As measured, Sb2O3 (Pccn) has a density of 5.67 g/cm³ (valentinite). As measured, Sb2O3 (phase not stated) has a cohesive energy of 4.14 eV per atom (heats of formation). According to r2SCAN+rVV10, orthorhombic antimony sesquioxide (Sb2O3) (space group Pccn) has a density of 5.94 g/cm³, an energy above competing phases of -35 meV/atom and a cohesive energy of 4.28 eV/atom.
At the r2SCAN+rVV10 level, monoclinic Cd2Ba3Sb4 (space group C2/m) shows a formation energy of -0.96 eV/atom.
At the DFT-PBE level, rhombohedral CdMgSe2 (space group R-3m) shows a volume of 22.5 Å³/atom.
At the r2SCAN+rVV10 level, the (001) surface of RbIr2P2 (space group I4/mmm) shows a surface energy of 0.52 J/m2.
According to DFT (r2SCAN), the (101) face of tetragonal GaIr3 (space group I4/mmm) has a surface energy of 2.29 J/m2.
In the lab, Al0.5In0.5N (alloy, wurtzite, P63mc) shows an optical gap of 2.56 eV (film, sputtered on sapphire, degenerate n-type 10^20-10^21 cm-3, Burstein-Moss shifted). According to hybrid DFT (HSE06), tetragonal AlInN2 (space group I-42d) has a calculated least direct gap of 2.58 eV, a density of 5.58 g/cm³ and an energy above competing phases of 76 meV/atom.
At the G0W0 from r2SCAN level, trigonal Li3ScB2O6 (space group P-3) shows a least direct gap by G0W0 from r2SCAN of 8.72 eV and an excess of the least direct gap over the band gap by G0W0 from r2SCAN of 0.19 eV.
According to DFT (r2SCAN), BaCuBSe3 (space group Pmn21) has a density of 4.51 g/cm³, an energy above competing phases of 84 meV/atom and a cohesive energy of 4.17 eV/atom.
At the r2SCAN+rVV10 level, tetragonal In4KCl5 (space group I-4) shows a density of 3.88 g/cm³, an energy above competing phases of 40 meV/atom and a cohesive energy of 3.05 eV/atom.
At the DFT (r2SCAN) level, V3Re6Be2Al (space group Immm) shows a formation energy of -0.13 eV/atom.
According to DFT-PBEsol, cubic dipotassium hexafluorostannate (K2SnF6) (space group Fm-3m) has a volume of 16.9 Å³/atom.
According to DFT-PBEsol, Lu2VPO8 (space group I-4m2) has a calculated band gap of 3.06 eV.
At the HSE06 with charge correction, and PBE+U band edges corrected to HSE06 level, the Sr impurity in Ga30In6N36 shows a level above the valence edge of 0.9406 eV and a luminescence energy of 1.13 eV.
At the VASP (PBE+U) level, Ca in 700 nm of Ga18In18N36, doped to 1e17 cm⁻³ shows a level above the valence edge of 0.5029 eV, an open-circuit voltage of 1.28 V and a log10 of the dark current of -20.4 A/cm².
When Cs2TeBr6 (Fm-3m) is measured, the volume is 35.71 Å³/atom (diffraction). At the r2SCAN+rVV10 level, trigonal cesium hexabromotellurate(IV) (Cs2TeBr6) (space group P-3m1) shows a volume of 35.7 Å³/atom.
According to r2SCAN+rVV10, orthorhombic AuZnCsSe2 (space group Cmme) has a net magnetic moment of 0.00 μB/atom.